| formula | symmetry | theory | result | expt. |
|---|---|---|---|---|
| MnCeBa3S6 | R-3c, no. 167 | r2SCAN+rVV10 | magnetisation 0.20 T | - |
| Ti2Ce2O5Se2 | I4/mmm, no. 139 | DFT-r2SCAN | magnetisation 0.11 T; spin polarisation at Fermi level 78 % | - |
| PaCu2Tl2S4 | C2/m, no. 12 | DFT-r2SCAN | magnetisation 0.056 T; spin polarisation at Fermi level 78 % | - |
| GaCo6Mn5 | Cmmm, no. 65 | DFT-r2SCAN | magnetisation 1.70 T; spin polarisation at Fermi level 84 % | - |
| Ni5Co2 | C2/c, no. 15 | DFT-r2SCAN | magnetisation 1.17 T; spin polarisation at Fermi level -74 % | - |
| IrLiKBr6 | P-31c, no. 163 | r2SCAN+rVV10 | magnetisation 0.043 T; spin polarisation at Fermi level -99 % | - |
| Mn2YSe4 | Cmcm, no. 63 | DFT-r2SCAN | magnetisation 0.68 T; spin polarisation at Fermi level 100 % | - |
| Pa2Se4I | Ima2, no. 46 | r2SCAN+rVV10 | magnetisation 0.057 T; spin polarisation at Fermi level 100 % | - |
| V6AuGa | C2/m | DFT-r2SCAN | magnetisation 0.060 T; spin polarisation at Fermi level 19 % | - |
| FeCo5Al4 | P4/mmm | DFT-r2SCAN | magnetisation 0.57 T; spin polarisation at Fermi level 50 % | - |
| La2NiMnO6 | C2/m | r2SCAN+U | magnetisation 0.50 T | La2NiMnO6 (cation-ordered double perovskite, P21/c): saturation moment per atom = 0.45 μB (powder, 5 K, magnetometry) |
| LiCeZrS4 | Imma | DFT-r2SCAN | magnetisation 0.066 T; spin polarisation at Fermi level 76 % | - |
| In4MnCuSe8 | R3m, no. 160 | r2SCAN+rVV10 | magnetisation 0.14 T; spin polarisation at Fermi level 100 % | - |
| HfU2K2S6 | C2/m, no. 12 | r2SCAN+rVV10 | magnetisation 0.23 T; spin polarisation at Fermi level 100 % | - |
| PuCdTlBr6 | P-31c, no. 163 | r2SCAN+U | magnetisation 0.17 T | - |
| Eu2(C2O4)(HPO3)2·4H2O | P-1, no. 2 | DFT-r2SCAN | magnetisation 0.43 T | - |
| Am2CuFrS4 | Cmcm, no. 63 | r2SCAN+rVV10 | magnetisation 0.69 T; spin polarisation at Fermi level 100 % | - |
| HgNa2Cs3F9 | P-3m1, no. 164 | DFT-r2SCAN | magnetisation 0.086 T; spin polarisation at Fermi level -99 % | - |
| EuCaNCl | R3m, no. 160 | DFT-r2SCAN | magnetisation 1.02 T | - |
| Zn2IrNi5 | P-1, no. 2 | DFT-r2SCAN | magnetisation 0.37 T; spin polarisation at Fermi level -54 % | - |
| MnPbAgBr6 | P312, no. 149 | r2SCAN+U+rVV10 | magnetisation 0.18 T; spin polarisation at Fermi level 61 % | - |
| Eu6Mg7H26 | C2/m | DFT-r2SCAN | magnetisation 1.11 T | - |
| K2Be2AmF8 | R-3m | DFT-r2SCAN | magnetisation 0.47 T | - |
| TiZrAgS4 | Imm2, no. 44 | DFT-r2SCAN | magnetisation 0.072 T; spin polarisation at Fermi level 61 % | - |